DFT results

## Pt₁₀SrBa in #47
r2SCAN meta-GGA results
mean Bader charge (Ba): 1.36 e
mean Bader charge (Sr): 1.48 e
mean Bader charge (Pt): -0.28 e

## SnGaNi₂La in #129
r2SCAN meta-GGA results
permittivity at 633 nm (ε1): -4.2
permittivity at 633 nm (ε2): 13

## Cu₂NiLa in #2
r2SCAN meta-GGA results
plasma frequency: 3.24 eV
rms Fermi velocity: 3.61 ×10⁵ m/s
resistivity times mean free path: 18.8 ×10⁻¹⁶ Ω m²
lowest plasma frequency: 2.68 eV
highest plasma frequency: 3.98 eV
resistivity times mean free path along best axis: 13.7 ×10⁻¹⁶ Ω m²

## cubic Y₂O₃ in #206, germanium–hafnium complex (GeY–HfY)
r2SCAN meta-GGA results
binding energy (positive if they attract) (Ge_Y(+1) + Hf_Y(+1) → Ge_Y–Hf_Y(+2)): -0.09 eV
binding energy (positive if they attract) (Ge_Y(-1) + Hf_Y(+1) → Ge_Y–Hf_Y(0)): 0.60 eV

## La₆Ge₂SiSe₃ in #12
r²SCAN+rVV10 results
elastic constant (C44): 60.8 GPa
elastic constant (C55): 30.8 GPa
elastic constant (C66): 26.8 GPa
elastic constant (C15): 15.5 GPa
elastic constant (C25): -6.8 GPa
elastic constant (C35): -7.3 GPa

## GdFe3(BO3)4 in R32
r²SCAN+U results
Neel temperature: 38 K
mean field temperature: 68 K
Curie Weiss temperature: -62 K
magnon bandwidth: 8.8 meV
fastest magnon speed: 0.88 km/s
slowest magnon speed: 0.58 km/s
expt.: GdFe3(BO3)4 (P3121): Néel temperature 37 K (for Fe, of the Fe moments, by specific heat and spectroscopy, on a single crystal)

## Gd₂BaO₄ in #62
r²SCAN, with HSE06's ε∞ results
highest vibration at Γ, with the longitudinal shift: 571 cm⁻¹

## Ca₈As₅I in #82
r²SCAN+rVV10 results
hole mass (in the ab plane): 0.60 m_e
hole mass (along c): 0.87 m_e

## Ba₃V₂O₈(0001) (R-3m)/MoSe₂(0001) (P6₃/mmc) junction
r²SCAN+rVV10 results
work of separation: 0.331 J/m²
shortest distance across: 3.58 Å
interface dipole: -0.517 eV

## MnMgSbO₆ in #163
r²SCAN+U results
rms displacement along one axis at 0 K (Mg): 0.054 Å
rms displacement along one axis at 0 K (Mn): 0.038 Å
rms displacement along one axis at 0 K (Sb): 0.033 Å
rms displacement along one axis at 0 K (O): 0.055 Å

## BaMg₃P₄O₁₄ in #14, temp. 300 K
r2SCAN meta-GGA results
lattice thermal conductivity within one 100 nm grain (a): 2.3 W/(m K)
lattice thermal conductivity within one 100 nm grain (b): 1.8 W/(m K)
lattice thermal conductivity within one 100 nm grain (c): 2.4 W/(m K)

## Rh₂NdP₂ in #129
r2SCAN meta-GGA results
reflectance (450 nm): 42 %
reflectance (550 nm): 46 %
reflectance (633 nm): 49 %
reflectance (650 nm): 49 %

## AsAl₃N₃Sb in #8
HSE06 hybrid DFT results
density of states within about 0.2 eV of the Fermi level: 0.049 states/eV per atom

## BiTb₂O₂ (001) surface in #139, outermost layer Bi, subsurface Tb
r2SCAN meta-GGA results
work function: 4.93 eV

## La₆GeSi₂ in #71
r2SCAN meta-GGA results
resistivity times mean free path along worst axis: 57.3 ×10⁻¹⁶ Ω m²
spin polarisation of current: 4 %

## RbNa2TlBr6 in R3
r²SCAN+rVV10 results
energy above hull: 46 meV/atom
cohesive energy: 2.76 eV/atom
density: 4.16 g/cm³
formation energy with spin-orbit coupling: -1.316 eV/atom

## Al₄Sb₃As in #215, native arsenic interstitial (Asᵢ)
HSE06 hybrid DFT results
remark: further charges may be stable
transition level above valence band (+1/-1): 0.77 eV
transition level below conduction band (+1/-1): 0.67 eV

## ZrSi(001) (Cmcm)/Mo₅Ge₃(101) (I4/mcm) junction
r²SCAN+rVV10 results
work of separation: 4.08 J/m²
shortest distance across: 2.42 Å
contact potential: -0.80 eV

## CaFAt in P4/nmm, sheet, 2 layers
r²SCAN+D4 results
cleavage energy: 0.18 J/m2

## ZnSr in #63
SG4 results
density of states within about 0.2 eV of the Fermi level: 0.909 states/eV per atom
mean Fermi velocity: 3.666 10⁵ m/s

## Pd₄LaSb in #65
r2SCAN meta-GGA results
mean Bader charge (La): 1.68 e
mean Bader charge (Pd): -0.46 e
mean Bader charge (Sb): 0.16 e

## FeSn(0001) (P6/mmm)/Ru(0001) (P6₃/mmc) junction
r²SCAN+rVV10 results
work of separation: 4.81 J/m²
shortest distance across: 2.64 Å
contact potential: -0.363 eV

## KH(100) (Fm-3m)/Ge(100) (Fd-3m) junction
r²SCAN+rVV10 results
shortest distance across: 1.74 Å
interface dipole: -4.28 eV

## AlSe in #186
r²SCAN+rVV10 results
mean on site force constant (Al): 154 N/m
mean on site force constant (Se): 134 N/m